First-principles data

We ran r2SCAN+rVV10 on hexagonal Zr5Al3C(10-10)/double perovskite Ca3WO6(010) and found that its shortest film–substrate distance is 1.76 Å and its interface dipole Δ is 1.27 eV.
When the lanthanum rhenium oxide La3Re2O9 [P-1, #2] is calculated with r²SCAN, the E_form is -2.90 eV/atom.
When the (001) surface of TaW3Mo8 [Immm] (9.4 Å film) is calculated with MS-B86bl (remark: doubtful: it includes the strain energy of another functional's geometry), the surface energy γ is 3.56 J m-2.
We ran PET-OMAD-S (machine-learned potential) on cubic BaNbO3 (P = 10 GPa) and found that its average volume per atom is 12.9 Å³ per atom. When BaNbO3 (Pm-3m) at ambient pressure is measured, the volume is 13.18 Å³/atom (diffraction).
We ran r²SCAN on CsPbRhF6 [Imma] and found that its calculated band gap is 1.33 eV.
When cubic Si(100)/cubic Mg3NF3(100) is calculated with r2SCAN+rVV10, the ideal work of separation is 1.07 J m-2, the shortest film–substrate distance is 1.84 Å and the interface dipole Δ is 2.15 eV.
When CsCl-type CaTl is calculated with r²SCAN, the average volume per atom is 28.6 Å³ per atom. Experiment gives it a volume of 28.47 Å³/atom (diffraction).
We ran r2SCAN + spin-orbit coupling on Na3AlCr2S6 [C2/m] and found that its MAE per unit volume is 0.0002 MJ/m³, its magnetocrystalline energy is 0.0001 meV per magnetic atom and its spin-only saturation magnetization μ₀M_s is 0.33 T.
When Fr2PdI2Cl4 [I4/mmm] is calculated with r2SCAN+rVV10, the E_form is -1.34 eV/atom.
We ran r2SCAN + spin-orbit coupling on Cu3Mg2SbO6 [R-3c, #167] (remark: The undoped crystal's own electrons and holes change the coefficient by 10 μV/K or more up to 10¹⁸ per cm³ at 900 K, and the second set's often at heavier doping and lower temperature too. Those values hang on the gap, and on giving electrons and holes the same relaxation time. r2SCAN usually makes a gap too narrow. HSE06 gives these bands a gap of 2.50 eV) and found that its undoped Seebeck coefficient α at 900 K (scattering rate ∝ DOS) is -776 uV/K.
We ran HSE06 on the barium calcium indium oxide Ba2CaIn2O6 [I4/mmm, #139] and found that its E_form is -2.23 eV/atom.
When Cu2O2F [C2/c, #15] is calculated with r²SCAN, the unscreened plasma frequency is 0.93 eV, the root mean square (RMS) electron velocity on the Fermi surface is 1.75 ×10⁵ m/s, the resistivity–mean free path product (ρλ) is 104 ×10⁻¹⁶ Ω m², the ω_p,min is 0.43 eV, the maximum plasma energy ħω_p is 1.32 eV and the ρλ product along the best axis is 55.4 ×10⁻¹⁶ Ω m².
When the ruthenium indium antimonide Ru4InSb12 [Im-3, #204] is calculated with r²SCAN, the Fermi-level DOS projected onto Ru 4d orbitals (per eV per Ru atom) is 1.59, the Fermi-level DOS projected onto In 5s orbitals (per eV per In atom) is 0.024, the Fermi-level DOS projected onto In 5p orbitals (per eV per In atom) is 0.064, the Fermi-level DOS projected onto Sb 5s orbitals (per eV per Sb atom) is 0.017 and the Fermi-level DOS projected onto Sb 5p orbitals (per eV per Sb atom) is 0.70.
When RuPtGa2 [P4/mmm] is calculated with r²SCAN, the absorptive part of the interband relative permittivity at 3 eV is 13 and the absorptive part of the interband relative permittivity at 5 eV is 8.3.
When the magnesium manganese nitride Mg2MnN3 [Cmc2_1, #36] is calculated with r²SCAN, the number of electrons in occupied 3d states per Mn atom is 5.0, the VBM-referenced center of mass of the occupied Mn 3d partial DOS is -4.15 eV, the number of electrons in occupied 2p states per N atom is 4.5 and the VBM-referenced center of mass of the occupied N 2p partial DOS is -3.51 eV.
We ran r2SCAN+rVV10 with HSE06 band edges on a film of cubic Xe(111) on rhombohedral Al2O3(0001) and found that its valence-band edge of Xe above that of Al2O3 is -0.774 eV and its conduction-band edge of Xe above that of Al2O3 is -2.00 eV.
When the hafnium platinum sulfide HfPtS4 [P-3m1, #164] is calculated with LDA, the E_form is -1.12 eV/atom.
When the neutral I vacancy (4-fold site) in α-caesium tetraiodocadmate (28-atom supercell, referenced to the pure elements) is calculated with MACE-MPA-0 (machine-learned potential), the E_form is 2.12 eV.
We ran HSE06 on chalcopyrite magnesium silicon diphosphide and found that its average volume per atom is 20.8 Å³ per atom. Measurements on MgSiP2 (I-42d) find a volume of 20.65 Å³/atom (diffraction).
When the indium protactinium bromide InPaBr6 [C2/m, #12] is calculated with r2SCAN + spin-orbit coupling, the spin splitting ΔE_VB is 0.00 meV, the valence-band linear Rashba/Dresselhaus spin-splitting coefficient is 0.00 eV Å, the conduction-band spin splitting Δ_c is 0.00 meV and the conduction-band spin-splitting constant α is 0.00 eV Å.
When La6Sb3Se2S [C2/m, #12] (-3% strain applied along the [010] axis) is calculated with r²SCAN, the average volume per atom is 30.9 Å³ per atom.
We ran HSE06 on the indium aluminum telluride InAl4Te7 [Pmn2_1, #31] and found that its max abs(m) in In atomic spheres is 0.21 Bohr magnetons.
When intermetallic YBi2 [Pnma, #62] is calculated with r2SCAN+rVV10, the ρλ product along the least favorable axis is 44.9 ×10⁻¹⁶ Ω m².
When intermetallic ZrNiRuIn [F-43m, #216] is calculated with r²SCAN, the local magnetic moment on Ni is 0.48 Bohr magnetons and the local magnetic moment on Ru is 0.32 Bohr magnetons.